Compound	Space group	observed	Theory	Eg^dir (evGW₀) [eV]
Li2GeO3	#36	optical gap 6.0 eV	evGW0 from r2SCAN	7.50